Calculated properties

* eta-Sn₄Au (Ccce), +3% uniaxial strain along [010]: LDA mean atomic volume 24.8 A^3/atom; vs measured: unstrained Sn4Au (Aea2): volume 24.84 Å³/atom (diffraction)
* Sn₄Mg₃CaSr₂ (P-4m2): r2SCAN Vzz at the Sr nucleus 2.05 ×10²¹ V/m², EFG asymmetry parameter η at the Sr site 0.71, abs(CQ) for Sr 15.1 MHz, highest nuclear quadrupole resonance frequency of strontium 2.41 MHz, Vzz at the Ca nucleus -0.89 ×10²¹ V/m², EFG asymmetry parameter η at the Ca site 0.00
* ZnIrLa₄ (F-43m): r2SCAN L* 85, color coordinate a* -3, yellowness (b*) 13, CIELAB chroma C* 13
* orthorhombic perovskite RhSmO₃: r2SCAN number of 5d electrons per samarium atom in filled states 1.2, normalized first moment of the occupied Sm 5d projected density of states about the VBM -4.49 eV, number of 4d electrons per rhodium atom in filled states 7.3, normalized first moment of the occupied Rh 4d projected density of states about the VBM -2.75 eV, number of 2p electrons per oxygen atom in filled states 4.9, normalized first moment of the occupied O 2p projected density of states about the VBM -4.06 eV
* chalcopyrite CdSiAs₂, indium substitutional on cadmium, in the growth that favours it most: r2SCAN with HSE06 band edges (remark: further charges may be stable) formation energy for EF in the middle of the band gap 0.34 eV
* NpCeRb₂S₆ (Fm-3m): r2SCAN+rVV10 largest magnetic moment from the spin density integrated over an atomic sphere 1.58 Bohr magnetons
* Ca2NF (Fd-3m), interstitial H, in the growth that favours it most: r2SCAN with HSE06 band edges formation energy at the VBM for charge state +1 -1.06 eV, formation energy at the VBM for charge state -1 1.64 eV
* SrZr(BO3)2 (R-3): r2SCAN pressure coefficient of the band gap dE_g/dP 22.8 meV/GPa, calculated ∂Eg/∂(ln V) -2.32 eV, calculated aV (lowest direct gap) -2.32 eV, bulk modulus under hydrostatic loading 102 GPa
* monoclinic MoRb₂O₄: r2SCAN electron polaron level below the CBM 2.19 eV, self-trapping energy of the electron polaron 0.93 eV
* Sr₂RaSe₃ (P-3m1), +1% biaxial strain in the (11-20) plane: HSE06 calculated Eg^dir 3.416 eV
* AuGeTe2 (Pmm2): r2SCAN+rVV10 number of 5d electrons per gold atom in filled states 9.6, mean energy of the filled gold 5d states measured from the Fermi level -4.47 eV, number of 4s electrons per germanium atom in filled states 1.8, mean energy of the filled germanium 4s states measured from the Fermi level -7.92 eV, number of 4p electrons per germanium atom in filled states 2.3, number of 5s electrons per tellurium atom in filled states 1.8
* scheelite VLuO₄, native oxygen interstitial: r2SCAN with HSE06 band edges (+1/+2) double donor level above the valence band 0.61 eV, (+1/+2) double donor level below the conduction band 3.56 eV, (0/+1) donor level above the valence band 1.16 eV, (0/+1) donor level below the conduction band 3.02 eV, (-2/0) transition level above the valence band 2.77 eV, (-2/0) transition level below the conduction band 1.40 eV
* Zr₇Al₂MgN₁₁ (Cm), wavelength: 555, thickness: 200: r2SCAN minimum plasma energy over polarizations 0.08 eV, plasma frequency anisotropy ωp,mid/ωp,max along the principal axes 0.96, reflectance R at λ = 555 nm 12 %, quasi-static Q_LSPR (−ε1/ε2) at 555 nm 0.00, perceptual lightness L* 43, a* (redness/greenness) 5
* Bi₃Rh (Pnma): r2SCAN+rVV10 density of states at the Fermi level 0.52 per eV per atom
* ZrB (R-3m): PBEsol electron-phonon-coupling-weighted log-average phonon energy 23.9 meV, λ × mean-squared phonon energy 223 meV²
* CuAu-ordered GaAlN2 (P-4m2), temperature: 300, grain: 20, mass of: Al, mass: 69.7: Boltzmann equation in r2SCAN, with Al's mass set to 69.7 r2SCAN Boltzmann-transport lattice thermal conductivity κ_lat at 300 K, averaged over x, y and z, with the mass of one element artificially changed 225.89 W/mK, maximum directional κL at 300 K from the r2SCAN phonon Boltzmann transport equation with one element's mass modified 231.04 W/mK, lattice thermal conductivity along the least conductive direction at 300 K (BTE, r2SCAN, one element's atomic mass modified) 215.59 W/mK, ratio of κph along the most conductive direction to that along the least conductive at 300 K with one element assigned a different mass (Boltzmann transport, r²SCAN meta-GGA) 1.07, mean phonon thermal conductivity of the isotopically pure crystal at 300 K from the Boltzmann transport equation in r2SCAN, with the mass of one element altered 284.71 W/mK, average phonon linewidth-to-frequency ratio at 300 K from the r2SCAN Boltzmann transport equation with the mass of one element modified 0.18 %
* SnRhCa₂O₆ (P2₁/c), at 300 K: r2SCAN lattice heat conductivity 7.4 W/mK, isotopically pure κph 7.4 W/mK, phonon thermal conductivity for a grain size of 100 nm 5.0 W/mK, lattice heat diffusivity 2.7 mm²/s, isochoric heat capacity per unit volume 2.76 MJ/(m³ K), mode-heat-capacity-weighted average anharmonic linewidth as a percentage of frequency 1.6
* C₁₂H₁₀Cl₂HgN₂O₄ (P-1): r2SCAN+rVV10 44 component of the elastic stiffness tensor in Voigt notation 13.3 GPa, 55 component of the elastic stiffness tensor in Voigt notation 4.9 GPa, 66 component of the elastic stiffness tensor in Voigt notation 8.9 GPa, 14 component of the elastic stiffness tensor in Voigt notation -4.4 GPa, 15 component of the elastic stiffness tensor in Voigt notation 1.7 GPa, 16 component of the elastic stiffness tensor in Voigt notation -1.9 GPa
* Rh₂Y₅Te₂ (Cmce): r2SCAN+rVV10 density of states at the Fermi level 0.47 per eV per atom
* Zn₄TaHf (F-43m): r2SCAN plasma frequency ωp 2.94 eV, r.m.s. Fermi speed 3.07 ×10⁵ m/s, bulk resistivity × electron mean free path 19.6 ×10⁻¹⁶ Ω m²
* VCu₂KCl₈ (P-1): r2SCAN+rVV10 electron band mass 6.40 m₀
* Pt₃Mg₂O₈ (C2/m), fluorine substitutional on oxygen, site 4i at 0.4 0 0.63, in equilibrium with the phases into which the crystal would decompose: r2SCAN with HSE06 band edges (remark: further charges may be stable) formation energy for EF in the middle of the band gap 2.21 eV
* AlNi₂Mg₂ (C2/c): r2SCAN width of the energy range where the principal components of Re ε differ in sign 0.00 eV, average interband contribution to Im(ε) in the 800–2500 nm range 49
* WOF₄ (I4): r2SCAN shear modulus μ 12 GPa, modulus of elasticity in tension 27 GPa